SrMg4Sn3 (P4/mmm), element: Sr by a learned potential, harmonic, on a structure that the potential relaxed and DFT didn't => upper-to-lower edge frequency ratio of the lowest phonon band gap (machine-learning potential, 1 if no gap) 1.27, EZP (ML potential) 27.8 meV/atom, MLIP vibrational entropy S_vib at 298 K 298.4 J/(mol K), strontium phonon band centre from a machine-learned interatomic potential 75 cm-1, 1D u_rms (Sr, 298 K, ML potential) 0.133 Å
KNa2AgBr4 (I-4m2), element: Ag by r²SCAN+rVV10, harmonic, at constant volume => harmonic vibrational heat capacity at 298 K calculated with r2SCAN 194.4 J/(mol K)
ordered Ba0.25Sr0.75S (Pm-3m) by PET-OMAD-S (machine-learned potential) => average linear CTE at 300 K 13.88 10⁻⁶/K, thermodynamic Grüneisen parameter γth at 300 K 1.468, CP(T = 300 K) 48.50 J/(mol K), entropy S at T = 298.15 K 72.88 J/(mol K)
chalcopyrite LiInS2 by r²SCAN, quasi-harmonic to first order, at constant pressure => heat capacity at constant pressure at 300 K (r2SCAN) 89.2 J/(mol K); vs measured: LiInS2 (orthorhombic wurtzite-type (beta-NaFeO2 type), Pna21): heat capacity 92.92 J/(mol K) (300 K, calorimetry with Al2O3 reference)
NdSbTe (P4/nmm) by PBEsol, quasi-harmonic to first order, at constant pressure, with the electrons' part, if any => PBEsol specific heat at constant pressure at 300 K 75.0 J/(mol K); vs measured: heat capacity 74.01 J/(mol K) (tetragonal ZrSiS-type, single crystal, 295 K, relaxation calorimetry)
cubic Laves phase LaAl2 (Fd-3m) by DFT-PBEsol => lowest optical-branch frequency at the BZ center (negative for an imaginary mode) 105.6 cm-1, average linear CTE at 300 K 11.50 10⁻⁶/K, thermodynamic Grüneisen parameter γth at 300 K 1.365, CP(T = 300 K) 72.18 J/(mol K), entropy S at T = 298.15 K 97.08 J/(mol K); vs measured: heat capacity 73.71 J/(mol K) (298 K), standard entropy 98.76 J/(mol K) (298 K)
PrMgAu2 (P63/mmc) by a learned potential, quasi-harmonic to first order, at constant pressure, on a structure that the potential relaxed and DFT didn't => MLIP-predicted specific heat at constant pressure at 300 K 98.8 J/(mol K)
Cr3Si-type Mo3Si by DFT-PBEsol => lowest optical-branch frequency at the BZ center (negative for an imaginary mode) 146.2 cm-1, average linear CTE at 300 K 5.766 10⁻⁶/K, thermodynamic Grüneisen parameter γth at 300 K 1.778, CP(T = 300 K) 91.56 J/(mol K), entropy S at T = 298.15 K 100.80 J/(mol K); vs measured: linear thermal expansion coefficient 6.6 10⁻⁶/K (cubic, single crystal, 293 to 1073 K), heat capacity 93 J/(mol K) (298 K), standard entropy 106.3 J/(mol K) (single crystal, 298 K)
KB3O5 (C2/c) by a learned potential, harmonic, on a structure that the potential relaxed and DFT didn't => upper-to-lower edge frequency ratio of the lowest phonon band gap (machine-learning potential, 1 if no gap) 1.02, EZP (ML potential) 118.5 meV/atom, MLIP vibrational entropy S_vib at 298 K 130.5 J/(mol K); vs measured: K2B6O10 (phase not stated): standard entropy 251 J/(mol K)
Li3RhHg4 (Im-3m) by PBEsol, quasi-harmonic to first order, at constant pressure, with the electrons' part, if any => PBEsol specific heat at constant pressure at 300 K 194.4 J/(mol K)
SrLaTiO4 (P4/nmm) by PBEsol+DMFT at 600 K => percentage of magnetic-ion-derived states at the poorer edge of the DMFT gap Eg, reported as 0 if Eg is zero or set by a wide band 0.0 %, electronic heat capacity coefficient by DMFT 21.0 mJ/(mol K²)
CaMg2N2 (P-3m1) by DFT-PBEsol => lowest optical-branch frequency at the BZ center (negative for an imaginary mode) 184.4 cm-1, average linear CTE at 300 K 11.66 10⁻⁶/K, α⊥c(300 K) 8.431 10⁻⁶/K, linear thermal expansion coefficient parallel to the c axis at 300 K 18.11 10⁻⁶/K, thermodynamic Grüneisen parameter γth at 300 K 1.491, CP(T = 300 K) 99.95 J/(mol K)
LaZnPO (P4/nmm) by PET-MAD, quasi-harmonic to first order, at constant pressure (on a structure that the potential relaxed and DFT didn't) => MLIP-predicted specific heat at constant pressure at 300 K 90.8 J/(mol K)
Rb2CuRhCl6 (Fm-3m) by PBEsol, harmonic, at constant volume => constant-volume heat capacity at 298 K (PBEsol, harmonic approximation) 239 J/(mol K)
WRe (Pm-3m) by DFT-PBEsol => average linear CTE at 300 K 6.088 10⁻⁶/K, thermodynamic Grüneisen parameter γth at 300 K 2.420, CP(T = 300 K) 49.96 J/(mol K), entropy S at T = 298.15 K 77.72 J/(mol K)
Pb3GeS4 (P-1) by a learned potential, harmonic, on a structure that the potential relaxed and DFT didn't => upper-to-lower edge frequency ratio of the lowest phonon band gap (machine-learning potential, 1 if no gap) 1, EZP (ML potential) 26.6 meV/atom, MLIP vibrational entropy S_vib at 298 K 322.4 J/(mol K)
ordered Hf0.25Ti0.75 (Pm-3m) by DFT-PBEsol => average linear CTE at 300 K 8.416 10⁻⁶/K, thermodynamic Grüneisen parameter γth at 300 K 1.207, CP(T = 300 K) 25.31 J/(mol K), entropy S at T = 298.15 K 38.40 J/(mol K)
TiAl (I41/amd) by DFT-PBEsol => entropy S at T = 298.15 K 48.10 J/(mol K); vs measured: TiAl (P4/mmm): standard entropy 52.3 J/(mol K) (298 K)
RuRhSb2 (Pmn21), element: Sb by r²SCAN+rVV10, harmonic => high-to-low edge ratio of the lowest-lying vibrational band gap at the r2SCAN level (1 if no gap opens) 1, zero-point energy EZP from r2SCAN phonons 29.7 meV/atom, S_vib(298 K, r2SCAN) 134.4 J/(mol K), centroid of the Sb-projected phonon DOS calculated with r2SCAN 157 cm-1, antimony mean force constant ⟨F⟩ calculated with r2SCAN 194 N/m, one-dimensional root-mean-square displacement of antimony at 0 K from r2SCAN 0.0319 Å
CuAu-ordered AlGaAs2 (P-4m2) by PET-OMAD-S (machine-learned potential) => lowest optical-branch frequency at the BZ center (negative for an imaginary mode) 78.87 cm-1, average linear CTE at 300 K 4.860 10⁻⁶/K, thermodynamic Grüneisen parameter γth at 300 K 0.574, CP(T = 300 K) 91.28 J/(mol K), entropy S at T = 298.15 K 124.64 J/(mol K)
BaZn (Pm-3m) by DFT-PBEsol => thermodynamic Grüneisen parameter γth at 300 K 1.105, CP(T = 300 K) 51.40 J/(mol K), entropy S at T = 298.15 K 106.34 J/(mol K)
PaOsSn (P-62m), element: Sn by PBEsol, harmonic, at constant volume => constant-volume heat capacity at 298 K (PBEsol, harmonic approximation) 72.6 J/(mol K)
Y3Cu3Sb4 (I-43d), element: Sb by a learned potential, harmonic, at constant volume, on a structure that the potential relaxed and DFT didn't => constant-volume heat capacity CV at 298 K (MLIP, harmonic approximation) 239 J/(mol K)
K2FeO3 (P21/c), element: K by a learned potential, harmonic, on a structure that the potential relaxed and DFT didn't => upper-to-lower edge frequency ratio of the lowest phonon band gap (machine-learning potential, 1 if no gap) 1.04, EZP (ML potential) 54.2 meV/atom, MLIP vibrational entropy S_vib at 298 K 144.0 J/(mol K), potassium phonon band centre from a machine-learned interatomic potential 148 cm-1, 1D u_rms (K, 298 K, ML potential) 0.118 Å